Computed values

When a tetragonal PdSiTe$_2$(1 1 1) slab (I$\bar{4}$2d) is calculated with r2SCAN+rVV10, the specific surface energy is 0.29 J m-2.

We ran LDA on L21 TaFe$_2$Ga and found that its DOS within ~0.2 eV of E$_F$ is 0.204 states/eV per atom and its Fermi velocity averaged over the Fermi surface is 1.876 10⁵ m/s.

When monoclinic KScBr$_4$ (C2/c) is calculated with r2SCAN+rVV10, the average Bader volume of K is 22.2 Å³, the average Bader volume of Sc is 10.6 Å³ and the average Bader volume of Br is 38.7 Å³.

We ran r2SCAN on cubic Ra$_2$LaSbO$_6$ (Fm$\bar{3}$m) and found that its distance to the convex hull is 0.0 meV per atom, its cohesive energy per atom is 5.46 eV/atom, its D$_{calc}$ is 8.05 g/cm3 and its ΔE$_f$ with SOC is -2.806 eV/atom.

When a Ga dopant on a Ge site in tetragonal Mg$_2$AgGeTe$_4$ (I$\bar{4}$2m) (1 in every 5 substituted) is calculated with LDA, the DOS within ~0.4 eV of E$_F$ is 0.249 states/eV per atom.

We ran HSE06+D3 on tetragonal Be$_2$PoTe (P$\bar{4}$m2) and found that its theoretical band-gap energy is 1.91 eV.

Measurements on Tb2NiMnO6 (P21/c) find a highest zone-centre phonon of 645 cm⁻¹ (polycrystal, Raman scattering). When double perovskite Tb$_2$NiMnO$_6$ is calculated with r2SCAN+U (remark: without LO-TO splitting), the highest-frequency Γ mode without LO–TO splitting is 649 cm-1.

When Ca2ZnAsN (P21/m) (at 600 K) is calculated with r2SCAN, the cutoff frequency for 50% of the phonon heat transport is 50 cm-1 and the cutoff frequency for 90% of the phonon heat transport is 159 cm-1.

We ran r2SCAN on Ca2Au7Al3 (P2/m) and found that its elastic stiffness C44 is 30.0 GPa, its elastic stiffness C55 is 34.3 GPa, its elastic stiffness C66 is 41.2 GPa, its elastic stiffness C15 is -5.3 GPa, its elastic stiffness C25 is -2.2 GPa and its elastic stiffness C35 is 3.8 GPa.

When a FeSi-type OsSi(1 1 0) slab (P2$_1$3) is calculated with r2SCAN, the workfunction is 5.34 eV.

When tetragonal Ti$_4$CoBi$_2$ (I4/mcm) is calculated with r2SCAN, the D$_{calc}$ is 8.18 g/cm3, the formation energy with respect to competing phases is -31 meV per atom, the cohesive energy per atom is 4.33 eV/atom and the N(E$_F$) is 0.53 per eV per atom.

When triclinic Ag$_2$CuHgCl$_6$ (P1) is calculated with r2SCAN+rVV10, the volume per atom is 22.9 Å3/atom.

When Ra2LuMoO6 (Fm-3m) is calculated with PET-MAD-S 1.6 (machine-learned potential), the longitudinal sound velocity v$_l$ (polycrystalline) is 4.824 km/s, the aggregate shear-wave velocity V$_S$ is 2.749 km/s and the Θ$_D$ (elastic) is 369.4 K.

We ran r2SCAN on cubic Co$_{21}$Ge$_2$B$_6$ (Fm$\bar{3}$m) and found that its Co root mean square displacement (1D RMSD) at 0 K is 0.039 Å, its Ge root mean square displacement (1D RMSD) at 0 K is 0.043 Å and its B root mean square displacement (1D RMSD) at 0 K is 0.057 Å.

When tetragonal La$_2$Ti$_2$O$_5$S$_2$ (I4/mmm) is calculated with r2SCAN + spin-orbit coupling (remark: The undoped crystal's own electrons and holes change the coefficient by 10 μV/K or more up to 10¹⁸ per cm³ at 900 K, and the second set's often at heavier doping and lower temperature too. Those values hang on the gap, and on giving electrons and holes the same relaxation time. r2SCAN usually makes a gap too narrow. HSE06 gives these bands a gap of 1.98 eV), the intrinsic Seebeck coefficient along the a axis at 600 K is -75 μV/K, the intrinsic Seebeck coefficient along the a axis at 900 K is -108 μV/K, the Seebeck coefficient along c at zero doping and T = 600 K is 1357 μV/K and the Seebeck coefficient along c at zero doping and T = 900 K is 926 μV/K.

When the Mn interstitial adjacent to Au at a substitutional site in diamond cubic Si is calculated with r2SCAN, the (+1/0) CTL above the VBM is 0.32 eV and the acceptor ionization energy (0/-1) is 0.65 eV.